Simulation summary

We ran DFT (r2SCAN) on SrCaNCl (P-3m1, trigonal) and found that its lowest optical phonon at the zone centre (negative if imaginary) is 53.43 cm⁻¹, its mean electronic relative permittivity is 4.286, its long-wavelength refractive index (mean over directions) is 2.070 and its birefringence (extraordinary less ordinary index) is -0.089.
When a vertical InOBr/PtSe2 heterostructure of monolayers is calculated with r2SCAN+rVV10 with HSE06 band edges, the electron barrier from the lower sheet into the upper is -0.157 eV.
We ran DFT (r2SCAN) on the Hf-Ni-In-Bi compound Hf2Ni2InBi (I-42d, tetragonal) and found that its rms displacement along one axis at 298 K (Hf) is 0.066 Å, its rms displacement along one axis at 298 K (Ni) is 0.069 Å, its rms displacement along one axis at 298 K (In) is 0.069 Å and its rms displacement along one axis at 298 K (Bi) is 0.065 Å.
We ran r2SCAN+rVV10 on a learned potential's paths on Rb migration by the interstitial mechanism in RbThSe2F (P21/m) (charge: 1, path: the easiest) and found that its migration barrier is 0.19 eV.
When yttrium gold telluride (YAuTe2) (Amm2, orthorhombic) is calculated with r2SCAN+rVV10, the bulk modulus is 63 GPa.
When the La-Ga compound La5Ga3 (I4/mcm, tetragonal) is calculated with DFT (r2SCAN), the mean Bader charge (La) is 0.99 e and the mean Bader charge (Ga) is -1.64 e.
When W2CrRh9 (P4/mmm) is calculated with DFT (r2SCAN), the field gradient Vzz (W) is -0.69 ×10²¹ V/m², the field gradient's asymmetry (W) is 0.00, the field gradient Vzz (Cr) is 0.49 ×10²¹ V/m², the field gradient's asymmetry (Cr) is 0.00, the quadrupole coupling size (Cr) is 1.79 MHz and the highest NQR line (Cr) is 0.894 MHz.
We ran MS1 on VC (vanadium monocarbide) (P6_3/mmc, hexagonal) (B4-type starting model) and found that its density of states within about 0.2 eV of the Fermi level is 0.667 states/eV per atom and its mean Fermi velocity is 3.704 10⁵ m/s.
We ran DFT (r2SCAN) on SrCu2SiS4 (I-42m, tetragonal) and found that its volume is 19.7 Å³/atom.
We ran DFT (r2SCAN) on scandium indium aluminum nitride (Sc3InAlN5) (R3m, rhombohedral) (+1.5% (10-10) biaxial strain) (remark: doubtful) and found that its mean electron effective mass is 0.49 m_e.
We ran DFT (r2SCAN) on the Ni-Rh-Al compound Ni4RhAl5 (P4/mmm, tetragonal) and found that its permittivity at 633 nm (ε1) is -1.5 and its permittivity at 633 nm (ε2) is 7.4.
We ran DFT (r2SCAN) on the La-Co-Al compound LaCoAl11 (C2/m, monoclinic) and found that its colour CIELAB (L*) is 88, its colour CIELAB (a*) is 0.00, its colour CIELAB (b*) is 2 and its colour CIELAB (C*) is 2.
When the Y-Ni-Zn compound Y3Ni4Zn2 (Amm2, orthorhombic) is calculated with DFT (r2SCAN), the elastic constant (C11) is 131 GPa, the elastic constant (C12) is 85.2 GPa, the elastic constant (C13) is 87.9 GPa, the elastic constant (C22) is 130 GPa, the elastic constant (C23) is 74.2 GPa and the elastic constant (C33) is 132 GPa.
We ran DFT (PBEsol) on Bi2Te2Se (P21/m) and found that its formation energy is -0.20 eV/atom. Experimentally, Bi2Te2Se (R-3m) has a formation enthalpy of -101.6 kJ/mol (powder, 298 K, EMF of concentration cells).
When NaSr3Ti2V2N8 (P4mm, tetragonal) is calculated with DFT (r2SCAN), the largest atomic moment is 0.24 μB, the magnetisation is 0.00 T, the size of the spin polarisation at Fermi level is 0.00 % and the lead of parallel spins over the best other order is -15 meV per magnetic atom.
When tantalum ruthenium arsenide (TaRuAs) (F-43m, cubic) (600 K) is calculated with DFT (r2SCAN), the cubic forces at classical thermal displacements percent of harmonic is 16, the four phonon percent of heat carrying phonons scattering is 5 and the tunnelling percent of conductivity is 1.
When the Ta-W-Mo compound TaW4Mo (P2_1/m, monoclinic) is calculated with DFT (r2SCAN) (remark: metallic, and in good metals electrons carry most of the heat), the bulk over shear modulus is 2.09, the longitudinal sound speed is 5.25 km/s, the transverse sound speed is 2.84 km/s, the mean sound speed is 3.17 km/s, the Debye temperature is 373 K and the minimum lattice thermal conductivity is 0.95 W/(m K).
We ran DFT (r2SCAN) on the Ti-Ag-Pd-Zn compound Ti8AgPdZn2 (I4/mmm, tetragonal) (uniaxial strain ∥ [001]: +0.5%) and found that its volume is 16.3 Å³/atom.
When Tl3AsS4 (Pnma, orthorhombic) is calculated with r2SCAN+rVV10, the formation energy is -0.38 eV/atom.
We ran r2SCAN+rVV10 on melt-quenched amorphous 69.3TiO2-23.5Ta2O5-7.2Al2O3 (mol%) (remark: a learned potential made the glass) and found that its electronic dielectric constant is 4.57 and its static dielectric constant is 20.4.
When potassium copper niobium sulfide (K2CuNbS4) (Fddd, orthorhombic) (based on the r²SCAN-rVV10 crystal structure) is calculated with hybrid DFT (HSE06), the calculated band gap is 2.99 eV.
We ran r2SCAN+rVV10 on MgSn2Bi (P21/m) and found that its interband ε2 (0.5 eV) is 69, its interband ε2 (0.75 eV) is 59, its interband ε2 (1 eV) is 56, its interband ε2 (1.25 eV) is 50, its interband ε2 (1.5 eV) is 55 and its interband ε2 (2 eV) is 31.
When a terbium dopant on a barium site in Ba2HfSe2S2 (I4/mmm, tetragonal) (in the growth limit that most favours this defect) is calculated with r2SCAN+rVV10 with HSE06 band edges, the formation energy with Fermi level at valence band top (charge +1) is -0.72 eV and the formation energy with Fermi level at valence band top (charge 0) is 0.68 eV.
When scandium palladium germanide (Sc3PdGe3) (C2/m, monoclinic) is calculated with DFT (r2SCAN), the states at the Fermi level per eV per atom of its element (Sc 3d) is 0.62, the states at the Fermi level per eV per atom of its element (Pd 4d) is 0.17, the states at the Fermi level per eV per atom of its element (Ge 4s) is 0.007 and the states at the Fermi level per eV per atom of its element (Ge 4p) is 0.21.